| Crystal | Symmetry | Method | Remark | Result | lab value |
|---|---|---|---|---|---|
| hexagonal GaRh2Ca | #194 | r²SCAN | - | energy above hull 0.0 meV/atom; cohesive energy 4.63 eV/atom; states at Fermi level 0.46 per eV per atom; unenhanced Sommerfeld coefficient 4.36 mJ/(mol K²); density 7.55 g/cm³ | - |
| rhombohedral As2Te2Se | #166 | r²SCAN+rVV10, harmonic, at constant volume | relaxed again to a volume 8% larger than its try's | harmonic heat capacity at 298 K by r2SCAN 121.5 J/(mol K) | - |
| rhombohedral AlBe3CuO5 | #160 | r²SCAN, quasi-harmonic to first order, at constant pressure, with the electrons' part, if any | - | heat capacity at constant pressure at 300 K by r2SCAN 151 J/(mol K) | - |
| cubic ScCa6S8 | #225 | r²SCAN | - | energy above hull 91 meV/atom; cohesive energy 4.92 eV/atom; states at Fermi level 0.52 per eV per atom; unenhanced Sommerfeld coefficient 18.3 mJ/(mol K²); density 2.50 g/cm³ | - |
| WRu | P4/nmm | PBEsol+DMFT | - | electronic heat capacity coefficient γ 5.268 mJ/(mol K²) | - |
| rhombohedral Sb3Se2 | #166 | r²SCAN+rVV10 | - | energy above hull 68 meV/atom; cohesive energy 2.88 eV/atom; states at Fermi level 0.58 per eV per atom; unenhanced Sommerfeld coefficient 6.90 mJ/(mol K²); density 6.27 g/cm³; formation energy with spin-orbit coupling -0.121 eV/atom | - |
| orthorhombic Bi6Al2Ca5 | #55 | r²SCAN+rVV10 | - | energy above hull 0.0 meV/atom; cohesive energy 3.36 eV/atom; states at Fermi level 0.18 per eV per atom; unenhanced Sommerfeld coefficient 5.5 mJ/(mol K²); density 6.31 g/cm³; formation energy with spin-orbit coupling -0.746 eV/atom | - |
| rhombohedral Y8BTe4Se3 | #166 | r²SCAN+rVV10 | - | energy above hull 5 meV/atom; cohesive energy 5.37 eV/atom; states at Fermi level 0.34 per eV per atom; unenhanced Sommerfeld coefficient 12.6 mJ/(mol K²); density 5.90 g/cm³; formation energy with spin-orbit coupling -1.669 eV/atom | - |
| Au7In3 with Pd on 13 of 42 Au sites | - | r²SCAN | - | volume change on forming from the elements -7.02 %; heat of formation -0.315 eV/atom; energy above competing phases -0.015 eV/atom | - |
| hexagonal Co2ZrSb | #194 | PBEsol+DMFT | - | electronic heat capacity coefficient γ 12.296 mJ/(mol K²) | - |
| orthorhombic CrNb5 | #65 | r²SCAN | - | energy above hull 90 meV/atom; cohesive energy 5.85 eV/atom; states at Fermi level 1.08 per eV per atom; unenhanced Sommerfeld coefficient 15.30 mJ/(mol K²); density 8.29 g/cm³ | - |
| monoclinic VTe2 | #12 | r²SCAN+rVV10 | - | vibrational entropy (50 K) 18.0 J/(mol K); vibrational entropy (100 K) 48.3 J/(mol K); vibrational entropy (200 K) 91.8 J/(mol K); vibrational entropy (298 K) 120.0 J/(mol K); vibrational entropy (600 K) 171.3 J/(mol K); vibrational entropy (1000 K) 209.1 J/(mol K) | standard entropy 113.5 J/(mol K) (298.15 K, from calorimetric heat capacity) |
| orthorhombic Al3CrV4 | #59 | r²SCAN | - | cohesive energy 4.29 eV/atom; states at Fermi level 0.73 per eV per atom; unenhanced Sommerfeld coefficient 13.84 mJ/(mol K²); density 4.89 g/cm³ | - |
| tetragonal AlGaMnSe4 | #82 | r²SCAN+rVV10 | - | isochoric heat capacity (50 K) 55.3 J/(mol K); isochoric heat capacity (100 K) 106.4 J/(mol K); isochoric heat capacity (200 K) 148.4 J/(mol K); isochoric heat capacity (298 K) 161.7 J/(mol K); isochoric heat capacity (600 K) 171.5 J/(mol K); isochoric heat capacity (1000 K) 173.6 J/(mol K) | - |
| tetragonal SnAu2Cu2 | #127 | r²SCAN | - | energy above hull 89 meV/atom; cohesive energy 3.57 eV/atom; states at Fermi level 0.25 per eV per atom; unenhanced Sommerfeld coefficient 2.90 mJ/(mol K²); density 12.95 g/cm³; formation energy with spin-orbit coupling 0.009 eV/atom | - |
| Ta2Sn | I4/mmm | PET-OMAD-S (machine-learned potential) | - | lowest optical phonon at the zone centre (negative if imaginary) 134.2 cm⁻¹; mean linear thermal expansion coefficient at 300 K 7.631 10⁻⁶/K; thermal expansion coefficient across the c axis at 300 K 2.998 10⁻⁶/K; thermal expansion coefficient along the c axis at 300 K 16.90 10⁻⁶/K; mean Grüneisen parameter at 300 K 1.845; heat capacity at constant pressure at 300 K 73.14 J/(mol K) | - |
| cubic IrNi3 | #221 | r²SCAN | - | energy above hull 51 meV/atom; cohesive energy 5.23 eV/atom; states at Fermi level 1.36 per eV per atom; unenhanced Sommerfeld coefficient 12.84 mJ/(mol K²); density 13.13 g/cm³; formation energy with spin-orbit coupling 0.033 eV/atom | - |
| monoclinic RhNi2Te2 | #11 | r²SCAN | - | energy above hull 110 meV/atom; cohesive energy 4.04 eV/atom; states at Fermi level 0.58 per eV per atom; unenhanced Sommerfeld coefficient 6.85 mJ/(mol K²); density 8.59 g/cm³; formation energy with spin-orbit coupling -0.172 eV/atom | - |
| NbP2S6 | P1 | r²SCAN+rVV10 | - | isochoric heat capacity (50 K) 42.3 J/(mol K); isochoric heat capacity (100 K) 99.9 J/(mol K); isochoric heat capacity (200 K) 162.0 J/(mol K); isochoric heat capacity (298 K) 189.9 J/(mol K); isochoric heat capacity (600 K) 214.2 J/(mol K); isochoric heat capacity (1000 K) 220.5 J/(mol K) | - |
| Al0.61P0.17B0.14Si0.08Ox glass | - | r²SCAN+rVV10 | a learned potential made the glass | vibrational entropy at 300 K 1.56 k_B per atom; zero-point energy 102 meV/atom | - |
| InAsSe | Pnma | r²SCAN+rVV10 | - | isochoric heat capacity (50 K) 30.3 J/(mol K); isochoric heat capacity (100 K) 53.4 J/(mol K); isochoric heat capacity (200 K) 67.8 J/(mol K); isochoric heat capacity (298 K) 71.7 J/(mol K); isochoric heat capacity (600 K) 74.1 J/(mol K); isochoric heat capacity (1000 K) 74.4 J/(mol K) | - |
| triclinic ordered NaHg0.5Cd0.5F4 | #2 | r²SCAN | - | energy above hull 34 meV/atom; cohesive energy 2.93 eV/atom; states at Fermi level 0.19 per eV per atom; unenhanced Sommerfeld coefficient 2.76 mJ/(mol K²); density 5.29 g/cm³; formation energy with spin-orbit coupling -2.044 eV/atom | - |
| hexagonal Co3Mo | #187 | PBEsol+DMFT | - | electronic heat capacity coefficient γ 35.700 mJ/(mol K²) | - |
| tetragonal Mg12Nd | #139 | r²SCAN | - | vibrational entropy (50 K) 34 J/(mol K); vibrational entropy (100 K) 129 J/(mol K); vibrational entropy (200 K) 296 J/(mol K); vibrational entropy (298 K) 413 J/(mol K); vibrational entropy (600 K) 632 J/(mol K); vibrational entropy (1000 K) 796 J/(mol K) | - |
| hcp Ru | P63/mmc | PBEsol+DMFT | - | electronic heat capacity coefficient γ 2.169 mJ/(mol K²) | Sommerfeld coefficient 2.8 mJ/(mol K²) (A3) |
| eta-Mn3N2 | #139 | r²SCAN | - | vibrational entropy (50 K) 4.0 J/(mol K); vibrational entropy (100 K) 22.5 J/(mol K); vibrational entropy (200 K) 66.5 J/(mol K); vibrational entropy (298 K) 104.0 J/(mol K); vibrational entropy (600 K) 181.5 J/(mol K); vibrational entropy (1000 K) 243.0 J/(mol K) | - |
| cubic Zn7Ag | #225 | r²SCAN | - | energy above hull 51 meV/atom; cohesive energy 1.62 eV/atom; states at Fermi level 0.31 per eV per atom; unenhanced Sommerfeld coefficient 5.84 mJ/(mol K²); density 8.07 g/cm³ | - |
| tetragonal PdPt2Rh | #123 | PBEsol+DMFT | - | electronic heat capacity coefficient γ 20.572 mJ/(mol K²) | - |
| WAl12 | Im-3 | r²SCAN | - | energy above hull 17 meV/atom; cohesive energy 3.99 eV/atom; states at Fermi level 0.27 per eV per atom; unenhanced Sommerfeld coefficient 8.2 mJ/(mol K²); density 3.93 g/cm³; formation energy with spin-orbit coupling -0.061 eV/atom | density 3.88 g/cm³ (cubic) |
| tetragonal AlRhCaSi2 | #119 | PBEsol+DMFT | - | electronic heat capacity coefficient γ 3.245 mJ/(mol K²) | - |
| Mg0.36Al0.33Si0.31Ox glass | - | r²SCAN+rVV10 | a learned potential made the glass | vibrational entropy at 300 K 1.73 k_B per atom; zero-point energy 90.7 meV/atom | - |
| NiAs-type CrTe | - | r²SCAN | - | energy above hull 29 meV/atom; cohesive energy 3.25 eV/atom; states at Fermi level 0.38 per eV per atom; unenhanced Sommerfeld coefficient 1.78 mJ/(mol K²); density 6.28 g/cm³; formation energy with spin-orbit coupling -0.366 eV/atom | - |